Calculated properties

crystal, symmetry, system, expt., method, remark, result
KCuCl3, Pnma, -, -, r2SCAN+U, -, bulk modulus 20 GPa
tetragonal Ga2MgGeN4, I-42m, -, -, r2SCAN, -, mean electron effective mass 0.22 m_e
IrPdCuAl, F-43m, "+1% uniaxial strain along [110], other dimensions held", -, HSE06, -, lowest optical phonon at the zone centre (negative if imaginary) 154.0 cm⁻¹
triclinic Au2Ag5Pd2, P-1, -, -, r2SCAN, -, volume 16.7 Å³/atom
3R-molybdenum diselenide, -, -, "MoSe2 (P63/mmc): thermal conductivity 30 W/(m K) (in the basal plane, 295 K, frequency-domain magneto-optical Kerr effect)", r2SCAN+rVV10, -, lowest optical phonon at the zone centre (negative if imaginary) 170.2 cm⁻¹; mean lattice thermal conductivity at 300 K 34.78 W/(m K); lattice thermal conductivity across the c axis at 300 K 50.84 W/(m K); mean lattice thermal conductivity at 300 K with a single isotope of each element 38.05 W/(m K)
a-SrTiO (atomic ratio Sr:Ti:O = 20:20:60), -, -, -, r2SCAN+rVV10, a learned potential made the glass, electronic dielectric constant 3.76; static dielectric constant 14.8
olivine-type EuNaGeO4, -, -, -, r2SCAN, -, mean phonon frequency (Na) 200 cm-1; mean phonon frequency (Eu) 134 cm-1; mean phonon frequency (Ge) 292 cm-1; mean phonon frequency (O) 422 cm-1
hexagonal Al3ZnPa2, P6_3/mmc, -, -, r2SCAN, -, "electrons per atom (filled shells, Pa 6d) 3.3; band centre from the Fermi level (filled shells, Pa 6d) -2.55 eV; electrons per atom (filled shells, Pa 5f) 1.7; band centre from the Fermi level (filled shells, Pa 5f) -0.83 eV; electrons per atom (filled shells, Zn 3d) 9.9; band centre from the Fermi level (filled shells, Zn 3d) -7.59 eV"
orthorhombic IrRu5Tc2, Amm2, -, -, r2SCAN, -, "electrons per atom (filled shells, Tc 4d) 5.9; band centre from the Fermi level (filled shells, Tc 4d) -3.16 eV; electrons per atom (filled shells, Ru 4d) 7.2; band centre from the Fermi level (filled shells, Ru 4d) -3.19 eV; electrons per atom (filled shells, Ir 5d) 7.8; band centre from the Fermi level (filled shells, Ir 5d) -3.93 eV"
tetragonal Sn (110)/cubic Ge (100) stack, -, -, -, r2SCAN+rVV10, -, shortest distance across 2.62 Å
monoclinic PuK2Cl6, C2/m, -, -, r2SCAN+U, -, mean Bader basin volume (K) 23.5 Å³; mean Bader basin volume (Pu) 17.7 Å³; mean Bader basin volume (Cl) 35.6 Å³
NiGa contact on GaAs (001), -, -, -, r2SCAN with HSE06 band edges, this method failed a lab check: a barrier's change between two contacts on one III–V crystal; this method failed a lab check: a barrier's change between two nitrides or other such compounds on Si or Ge, electron barrier 0.67 eV; hole barrier 0.56 eV
tetragonal NbCo2Si2, I4/mmm, -, -, r2SCAN, -, density of states within about 0.2 eV of the Fermi level 0.440 states/eV per atom
orthorhombic NH6CuSe2O6Cl, Pnma, -, -, r2SCAN+U, -, energy above hull 45 meV/atom; density 3.14 g/cm³
CrF5, C2/c, -, -, r2SCAN+U+rVV10, -, mean electron effective mass 13.00 m_e
SrMg4In8, I4/mmm, -, -, r2SCAN, -, states at the Fermi level 0.38 per eV per atom
SrIr2Si2, I4/mmm, -1.5% uniaxial strain along [100], -, r2SCAN, -, volume 17.8 Å³/atom
trigonal Bi2CaO6, P-31m, p-type transport, -, r2SCAN+SOC, "The holes are so heavy that they may hop rather than move in bands, which the calculation assumes", Seebeck coefficient at 600 K (doping 1e+18 per cm³) 855 μV/K; Seebeck coefficient at 600 K (doping 1e+19 per cm³) 657 μV/K; Seebeck coefficient at 600 K (doping 1e+20 per cm³) 458 μV/K; Seebeck coefficient at 600 K (doping 1e+21 per cm³) 262 μV/K
rhombohedral SnZnPAs, R3m, -, -, PBEsol, doubtful: the gap is so narrow that the bands may be crossed or inverted, computed smallest direct gap 0.022 eV
tetragonal SnGe2O6, P4_2/mnm, -, -, HSE06, -, computed least direct gap 3.21 eV; computed band gap with spin-orbit coupling 3.22 eV
orthorhombic calcium peroxide, Immm, electron transport, -, r2SCAN+SOC, -, highest power factor over relaxation time (300 K) 17 ×10¹⁰ W/(m K² s); highest power factor over relaxation time (600 K) 49 ×10¹⁰ W/(m K² s); highest power factor over relaxation time (900 K) 80 ×10¹⁰ W/(m K² s)
C12H12N2Te2, P-1, at 6 GPa, -, rVV10, doubtful: the cell isn't fully relaxed, hole mass (harmonic mean over directions) 0.656 m_e
P4ON6, Pnnm, "O on N's site, site 8h at 0.18 0.88 0.3", -, HSE06, -, transition level above valence band (+1/-1) 3.43 eV; transition level below conduction band (+1/-1) 2.59 eV
monoclinic PuK2I4Br2, C2/m, -, -, r2SCAN+U, -, volume 42.1 Å³/atom
TiWN3, Cm, -, -, r2SCAN, -, density 9.14 g/cm³; cohesive energy 6.43 eV/atom; states at Fermi level 0.12 per eV per atom
cubic ZnMn3C, Pm-3m, +1.2% (110) biaxial strain, -, PBEsol, -, lowest optical phonon at the zone centre (negative if imaginary) 170.1 cm⁻¹
orthorhombic PaLiKTe3, Cmcm, -, -, r2SCAN+rVV10, -, volume 33.2 Å³/atom
orthorhombic CoYB2, Pnma, -, -, r2SCAN, -, nearest neighbours (B–B) 1.69 Å; nearest neighbours (Co–B) 2.14 Å; nearest neighbours (Y–B) 2.60 Å
rhombohedral Co2Mn3, R-3m, -, -, r2SCAN, -, net magnetic moment 0.00 μB/atom
rhombohedral In7Te10, R32, "(10-11) face, InTe1.5 (out of In2Te2) termination above Te, from the bulk band edges", -, HSE06, -, surface electron affinity 3.98 eV
TiTaNbRu3, P4mm, -, -, PET-MAD-S 1.6 (machine-learned potential), -, formation energy -0.49 eV/atom
tetragonal Np2BaCs2O7, I4/mmm, -, -, r2SCAN shifted to the HSE06 gap, -, onset of direct absorption at 1 per μm 3.15 eV; computed onset above band gap 0.03 eV; onset of direct absorption at 10 per μm 3.96 eV; direct absorption at 589 nm 0.00 per μm; efficiency of an ideal solar cell 0.5 μm thick by direct absorption 1.9 %